Compound  Symmetry  Case  Method  Result  observed
NaHgSe  C2/m  -  DFT-r2SCAN  optical dielectric constant 5.79; lowest zone-centre optical mode frequency 44 cm⁻¹; highest Γ-point phonon frequency including LO–TO splitting 230 cm⁻¹  -
GdAu2Si2  I4/mmm  -  DFT-PBE  cell volume per atom 18.9 Å³/atom  volume = 18.30 Å³/atom (diffraction)
heazlewoodite (trinickel disulfide)  -  double counting: fixed, kelvin: 600  PBEsol+DMFT at 600 K with a fixed double counting  magnetic-ion character at the poorer band edge in DMFT, set to 0 if gapless or if a wide band determines the gap 0.0 %  -
NaFeSe2  I-42d  -  r2SCAN+rVV10  DOS effective mass of electrons mde 1.68 m0; electron effective mass in the lightest direction 1.84 m0; maximum directional electron effective mass 2.30 m0; interband spacing to the next-higher band at the electron band edge 0.21 eV; valence-band DOS effective mass 3.14 m0; lowest hole effective mass in any crystal direction 0.84 m0  -